Simulation summary

layered Li₂MnO₃ [C2/m, #12] by r²SCAN+U → AFM ordering temperature (TN) 23 K, molecular-field ordering temperature 37 K, Weiss temperature 34 K, bandwidth of the spin-wave dispersion 9.6 meV, maximum magnon velocity v_max 0.60 km/s, velocity of the slowest spin waves 0.21 km/s [experiment: Néel temperature 36.5 K (roughly, by magnetisation, on a single crystal), Curie-Weiss temperature -44 K (from the magnetic susceptibility, on a polycrystal)]
pyroxene SrMnGe₂O₆ by r²SCAN+U → AFM ordering temperature (TN) 12 K, molecular-field ordering temperature 17 K, Weiss temperature -19 K, bandwidth of the spin-wave dispersion 1.9 meV, maximum magnon velocity v_max 1.4 km/s, velocity of the slowest spin waves 0.41 km/s
CdGaCrO₄ [Imma, #74] by r²SCAN+U → AFM ordering temperature (TN) 26 K, molecular-field ordering temperature 47 K, Weiss temperature 24 K, bandwidth of the spin-wave dispersion 15 meV, maximum magnon velocity v_max 1.6 km/s, velocity of the slowest spin waves 0.87 km/s
Ca₂FeTeO₆ [P1̄, #2] by r²SCAN+U → AFM ordering temperature (TN) 40 K, molecular-field ordering temperature 52 K, Weiss temperature -46 K, bandwidth of the spin-wave dispersion 7.1 meV, maximum magnon velocity v_max 4.1 km/s, velocity of the slowest spin waves 2.6 km/s